Within r²SCAN+U, LiMoO2 (space group R-3m) (remark: without LO-TO splitting) is found to have a maximum zone-center phonon frequency (no LO-TO splitting) of 544 cm⁻¹.
Within r²SCAN+rVV10, Ba6S8Zr (space group Fm-3m) (remark: without LO-TO splitting) is found to have a maximum zone-center phonon frequency (no LO-TO splitting) of 288 cm⁻¹.
Al4As2PSb (space group P-42m) (+2.4% uniaxial strain along [110]) was studied in r2SCAN meta-GGA (remark: without LO-TO splitting), where its maximum zone-center phonon frequency (no LO-TO splitting) equals 397 cm⁻¹.
Within r2SCAN meta-GGA, La2MoO8Si (space group P2_1/c) (remark: without LO-TO splitting) is found to have a maximum zone-center phonon frequency (no LO-TO splitting) of 956 cm⁻¹.
In2PTi6 (space group P-62m) was studied in PET-OMat-S (machine-learned potential) (remark: without LO-TO splitting), where its maximum zone-center phonon frequency (no LO-TO splitting) equals 425 cm⁻¹.
Within MACE-MPA-0 (machine-learned potential), InPdPtSc (space group F-43m) (-3.6% biaxial strain in the (111) plane) (remark: without LO-TO splitting) is found to have a maximum zone-center phonon frequency (no LO-TO splitting) of 217 cm⁻¹.
Within r2SCAN meta-GGA, MgCd2ZnSO3 (space group Pm) (+1.6% uniaxial strain along [010]) (remark: without LO-TO splitting) is found to have a maximum zone-center phonon frequency (no LO-TO splitting) of 531 cm⁻¹.
Ca2CuNi3SiSn (space group P3m1) was studied in MACE-MPA-0 (machine-learned potential) (remark: without LO-TO splitting), where its maximum zone-center phonon frequency (no LO-TO splitting) equals 272 cm⁻¹.
SeTa2 (space group P4/nmm) was studied in r²SCAN+D3(BJ) (remark: without LO-TO splitting), where its maximum zone-center phonon frequency (no LO-TO splitting) equals 220 cm⁻¹.
SrGeNb2O8 (space group C2/m) was studied in HSE06 hybrid DFT (remark: without LO-TO splitting), where its maximum zone-center phonon frequency (no LO-TO splitting) equals 945 cm⁻¹.
Within r2SCAN meta-GGA, AgAuP3 (space group C2/m) (remark: without LO-TO splitting) is found to have a maximum zone-center phonon frequency (no LO-TO splitting) of 468 cm⁻¹.
Ga4InSb5 (space group I-4m2) was studied in SevenNet-l3i5 (machine-learned potential) (remark: without LO-TO splitting), where its maximum zone-center phonon frequency (no LO-TO splitting) equals 181 cm⁻¹.
wurtzite GaN (+3% biaxial strain in the (10-10) plane) was studied in Tersoff (force field) (remark: without LO-TO splitting), where its maximum zone-center phonon frequency (no LO-TO splitting) equals 754 cm⁻¹. As measured, unstrained GaN (P63mc) has a highest zone-centre phonon of 692 cm⁻¹ (300 K, inelastic x-ray scattering).
ScRh3C (space group Pm-3m) was studied in r2SCAN meta-GGA (remark: without LO-TO splitting), where its maximum zone-center phonon frequency (no LO-TO splitting) equals 392 cm⁻¹.
Within r²SCAN+D3(BJ), AtCl3 (space group Cmc21) (remark: without LO-TO splitting) is found to have a maximum zone-center phonon frequency (no LO-TO splitting) of 319 cm⁻¹.
BaCrF6 (space group R-3m) was studied in r2SCAN meta-GGA (remark: without LO-TO splitting), where its maximum zone-center phonon frequency (no LO-TO splitting) equals 618 cm⁻¹.
Sb2Te3 (space group P-3m1) was studied in r²SCAN+rVV10 (remark: without LO-TO splitting), where its maximum zone-center phonon frequency (no LO-TO splitting) equals 174 cm⁻¹. In the lab, Sb2Te3 (rhombohedral) shows a highest zone-centre phonon of 165 cm⁻¹ (A1g mode).
Within MACE-MPA-0 (machine-learned potential), Al3Co4Ge (space group P4/mmm) (remark: without LO-TO splitting) is found to have a maximum zone-center phonon frequency (no LO-TO splitting) of 375 cm⁻¹.
CdPb3S6Sn2 (space group Amm2) was studied in DFT (PBEsol) (remark: without LO-TO splitting), where its maximum zone-center phonon frequency (no LO-TO splitting) equals 236 cm⁻¹.
As3Ga7N2P2 (space group R3m) (+1.5% biaxial strain in the (0001) plane, other dimensions held) was studied in r2SCAN meta-GGA (remark: without LO-TO splitting), where its maximum zone-center phonon frequency (no LO-TO splitting) equals 588 cm⁻¹.
Within HSE12, B2 RhAl (space group Pm-3m) (remark: without LO-TO splitting) is found to have a maximum zone-center phonon frequency (no LO-TO splitting) of 286 cm⁻¹.
Within DFT (PBEsol), TaMoW6 (space group Cmmm) (remark: without LO-TO splitting) is found to have a maximum zone-center phonon frequency (no LO-TO splitting) of 242 cm⁻¹.
zinc-blende BP (space group F-43m) (+1% uniaxial strain along [110]) was studied in r2SCAN meta-GGA (remark: without LO-TO splitting), where its maximum zone-center phonon frequency (no LO-TO splitting) equals 818 cm⁻¹. When unstrained BP (zinc blende, F-43m) is measured, the highest zone-centre phonon is 794 cm⁻¹ (300 K, Raman scattering).
Within DFT (PBEsol), Hf2NZn (space group R-3m) (+1.2% biaxial strain in the (0001) plane) (remark: without LO-TO splitting) is found to have a maximum zone-center phonon frequency (no LO-TO splitting) of 532 cm⁻¹.
Cu2NiSe4Si (space group Pmn2_1) was studied in MACE-MPA-0 (machine-learned potential) (remark: without LO-TO splitting), where its maximum zone-center phonon frequency (no LO-TO splitting) equals 344 cm⁻¹.
Within r2SCAN meta-GGA, MgO6TaV (space group P4_2nm) (remark: has imaginary modes; without LO-TO splitting) is found to have a maximum zone-center phonon frequency (no LO-TO splitting) of 869 cm⁻¹.
TiPdAu (space group I4mm) (-1.5% biaxial strain in the (110) plane) was studied in r2SCAN meta-GGA (remark: without LO-TO splitting), where its maximum zone-center phonon frequency (no LO-TO splitting) equals 227 cm⁻¹.
Within r²SCAN+U, CoCrO12V4 (space group P1) (remark: without LO-TO splitting) is found to have a maximum zone-center phonon frequency (no LO-TO splitting) of 962 cm⁻¹.
Ba2YBiO2Te3 (space group Cm) was studied in MACE-MPA-0 (machine-learned potential) (remark: without LO-TO splitting), where its maximum zone-center phonon frequency (no LO-TO splitting) equals 520 cm⁻¹.
Ca2TeO5 (space group C2/c) was studied in r2SCAN meta-GGA (remark: without LO-TO splitting), where its maximum zone-center phonon frequency (no LO-TO splitting) equals 720 cm⁻¹.
AlGaN4Sc2 (space group R3m) was studied in r²SCAN+D3(BJ) (remark: without LO-TO splitting), where its maximum zone-center phonon frequency (no LO-TO splitting) equals 738 cm⁻¹.
Within r²SCAN+rVV10, S2Se4V2W (space group P3m1) (remark: has imaginary modes; without LO-TO splitting) is found to have a maximum zone-center phonon frequency (no LO-TO splitting) of 422 cm⁻¹.